Simulation summary

Crystal; Symmetry; System; Theory; Gibbs free energy relative to the stable Pourbaix phases at 1.23 V and pH 7 [eV atom⁻¹]; Atomic fraction lost to dissolution or gas evolution at pH 7 and 1.23 V (excluding O and H) [%]
SrAl2O4; P63; pH: 7; a Pourbaix diagram (r2SCAN, with tabulated energies of ions and oxides); 0.20; 33